| compound | symmetry | case | theory | volume [Å³/atom] | experiment |
|---|---|---|---|---|---|
| In3N7Sc4 | R3m | -1.5% [0001] uniaxial strain | r2SCAN | 11.8 | - |
| Cl4Cs2Hg | Pnma | - | LDA | 31.8 | volume = 35.38 Å³/atom (diffraction) |
| C16H10F8I2O3S | P-1 | - | r2SCAN+rVV10 | 11.8 | - |
| AlBa2O6Ta | Fm-3m | +0.5% [001] uniaxial strain | PET-OMAD-S+D3(BJ) (machine-learned potential) | 12.3 | - |
| Ba2F5O2V | P-1 | - | r2SCAN | 16.0 | - |
| L10 FeNi | P4/mmm | +2.4% [001] uniaxial strain | r2SCAN-L | 11.3 | unstrained FeNi (P4/mmm): volume = 11.49 Å³/atom (diffraction) |
| As2Li4Sr | R-3m | - | PET-MAD-S 1.6 (machine-learned potential) | 19.2 | - |
| O8P2PaV | P-3m1 | - | r2SCAN+U | 12.7 | - |
| Al3SnGeSb3 | R3m | - | r2SCAN+rVV10 | 29.1 | - |
| Bi2S3 | P2_1/m | - | r2SCAN | 29.4 | Bi2S3 (Pnma): volume = 24.91 Å³/atom (diffraction) |
| C4Hf4Nb | I4/m | - | r2SCAN | 13.5 | - |
| ludwigite-type BGaNi2O5 | - | - | r2SCAN+U | 9.3 | volume = 9.27 Å³/atom (diffraction) |
| PrCuGe2 | Cmcm | - | r2SCAN+rVV10 | 19.3 | - |
| Cl4W | C2/m | - | r2SCAN | 24.7 | - |
| LiNbO3-type GeO3Zn | - | at 3 GPa | rigid-ion Morse (force field) | 9.3 | - |
| Ca6Cd2N | Fm-3m | +0.5% (111) biaxial strain | r2SCAN | 28.8 | - |